Atomic electron affinity
- aluminum: 0.43 eV
- silicon: 1.39 eV
- phosphorus: 0.75 eV
- sulfur: 2.08 eV
- chlorine: 3.61 eV
- argon: no stable anion
- potassium: 0.50 eV
- calcium: 0.025 eV
- scandium: 0.18 eV
- titanium: 0.076 eV